| Crystal | Symmetry | Functional | Result | observed |
|---|---|---|---|---|
| brown phase BaNd2CuO5 | - | r²SCAN+U+rVV10 | B_0 138 GPa | - |
| Hf4C2PS | P-6m2 | r2SCAN | volume-normalised absorption cross-section of a small spherical particle in water over 400–700 nm 16 μm²/μm³; volume-normalised absorption cross-section of a small spherical particle in water over 700–1350 nm 5.4 μm²/μm³ | - |
| iron pyroborate (Fe2B2O5) | P-1 | HSEsol | cell length a 3.224 Å; cell length b 6.096 Å; lattice parameter c 9.281 Å; unit cell angle ∠(b, c) 104.36 deg; ∠(a, c) 90.49 deg; lattice angle γ 91.70 deg | a = 3.231, b = 6.157, c = 9.355 Å (single crystal, single-crystal diffraction, on the paper's own axes) |
| ScSi on Si(110), with segregated Ca | - | r2SCAN | specific interfacial energy 0.51 J/m² | - |